Simulation summary

- cubic Ti4Nb4Mo4CoCu3 (space group P-43m): MACE-MPA-0 (machine-learned potential) energy of formation -0.06 eV per atom
- orthorhombic LaZrS3 (space group Cmcm): r2SCAN mean interband ε2 from 800 to 2500 nm 4.7
- hexagonal Cs2S2O6 (caesium dithionate) (space group P6_3mc): r2SCAN volume 20.4 Å³ per atom [expt.: volume 20.19 Å³/atom (diffraction)]
- orthorhombic Dy2HfS5 (space group Pnma): r2SCAN density 6.84 g/cm³, energy above competing phases 5 meV/atom
- zircon-type YAsO4 (space group I41/amd), on the r2SCAN structure: PBEsol with ACBN0's U's computed band gap 6.47 eV
- triclinic C19H15BBrNO2 (space group P-1): r2SCAN+rVV10 distance to the next valence band 0.01 eV
- weberite-type La3TaO7: HSE06 computed band gap 5.03 eV [expt.: band gap 4.6 eV (orthorhombic weberite)]
- tetragonal ScNbNi14 (space group P4/mmm): r2SCAN states at the Fermi level 1.05 per eV per atom
- tetragonal Sr2Pd3ZnSn4 (space group P-4m2): r2SCAN electrons per atom (filled shells, Pd 4d) 9.4, band centre from the Fermi level (filled shells, Pd 4d) -3.25 eV, electrons per atom (filled shells, Zn 3d) 10, band centre from the Fermi level (filled shells, Zn 3d) -7.50 eV, electrons per atom (filled shells, Sn 5s) 1.5, band centre from the Fermi level (filled shells, Sn 5s) -7.48 eV
- orthorhombic GeSbS (space group Pnna): r2SCAN+rVV10 bulk over shear modulus 1.94, longitudinal sound speed 2.88 km/s, transverse sound speed 1.59 km/s, mean sound speed 1.77 km/s, Debye temperature 172 K, minimum lattice thermal conductivity 0.36 W/(m K)
- monoclinic TiSnO4 (space group Cm), Cl_O center, 2a site (0.12, 0, 0.78), most favorable growth conditions for the defect: r2SCAN with HSE06 band edges (remark: further charges may be stable) formation energy with Fermi level at valence band top (charge +1) -1.08 eV
- tetragonal BaSc2Bi2 (space group I4/mmm): r2SCAN+rVV10 energy of formation -0.86 eV per atom
- ThNi2(10-11) on top of InI(111): r2SCAN+rVV10 shortest distance across 2.54 Å, interface dipole -0.78 eV
- TiCu5Zn4 (space group P4/mmm): r2SCAN (remark: metallic, and in good metals electrons carry most of the heat) bulk over shear modulus 3.29, longitudinal sound speed 4.84 km/s, transverse sound speed 2.25 km/s, mean sound speed 2.54 km/s, Debye temperature 323 K, minimum lattice thermal conductivity 0.95 W/(m K)
- rhombohedral UHI2 (space group R3m): r2SCAN+rVV10 shifted to the HSE06 gap refractive index at 589 nm (across c) 2.72, refractive index at 589 nm (along c) 2.46
- RuCo3 (space group P4/mmm), on the lattice of MnCo3: PBEsol net moment 1.23 μB per atom
- YCuBC (space group P4/nmm): r2SCAN+SOC energy of formation -0.48 eV per atom
- Ag2AlBO4 (space group I-4), electrons: r2SCAN + SOC Seebeck coefficient at 600 K (doping 1e+18 per cm³) -467 μV/K, Seebeck coefficient at 600 K (doping 1e+19 per cm³) -272 μV/K, Seebeck coefficient at 600 K (doping 1e+20 per cm³) -106 μV/K
- MgIn2Te4 (space group I-4): r2SCAN + SOC undoped Seebeck coefficient with scattering by density of states (900 K) -599 μV/K
- arsenopyrite-type rhodium diphosphide, H_i center, under the most favorable growth conditions for the defect: r2SCAN with HSE06 band edges (remark: further charges may be stable) formation energy with Fermi level in mid gap 1.74 eV
- Cu17Ni21Zr62 glass: r2SCAN (remark: a learned potential made the glass) density 7.18 g/cm³
- IrNi6Au (space group P4/mmm): HSE06 volume 12.7 Å³ per atom
- orthorhombic Ba3ZrF10 (space group Cmcm): r2SCAN energy above hull 3 meV/atom, cohesive energy 5.68 eV/atom, density 5.17 g/cm³
- LaYRh2In4 (space group C2/m): SCAN computed band gap 0.00 eV
- tetragonal FeNi6Sb (space group P4/mmm): r2SCAN elastic constant (C11) 288 GPa, elastic constant (C12) 147 GPa, elastic constant (C13) 149 GPa, elastic constant (C33) 269 GPa, elastic constant (C44) 104 GPa, elastic constant (C66) 102 GPa
- Tl2PaBr4Cl2 (space group C2/m): r2SCAN+rVV10 electrons per atom (filled shells, Br 4p) 5.2, band centre from the valence band top (filled shells, Br 4p) -3.59 eV, electrons per atom (filled shells, Cl 3p) 5.3, band centre from the valence band top (filled shells, Cl 3p) -4.10 eV
- orthorhombic YPtSi (space group Pnma): r2SCAN permittivity at 633 nm (ε1) 2.1, permittivity at 633 nm (ε2) 14
- pyrochlore Lu2Ge2O7 (space group Fd-3m): HSE06 volume 10.8 Å³ per atom [expt.: Lu2Ge2O7 (P41212): volume 12.43 Å³/atom (diffraction)]
- La2Si2O7 (space group C2/m): PBEsol+U volume 14.6 Å³ per atom [expt.: La2Si2O7 (P-1): volume 13.17 Å³/atom (diffraction)]
- rhombohedral Ba2IrPdGa6 (space group R-3m): r2SCAN mean interband ε2 from 800 to 2500 nm 37
- tetragonal BeCN2 (space group I-4m2), V_N center: HSE06 transition level above valence band (+1/0) 3.52 eV, transition level below conduction band (+1/0) 1.49 eV, transition level above valence band (0/-2) 3.72 eV, transition level below conduction band (0/-2) 1.28 eV, transition level above valence band (-2/-3) 4.89 eV, transition level below conduction band (-2/-3) 0.12 eV
- tetragonal Na2Mg2AsP (space group P4mm), at T = 300 K: r2SCAN cubic forces at classical thermal displacements percent of harmonic 19, four phonon percent of heat carrying phonons scattering 25, tunnelling percent of conductivity 10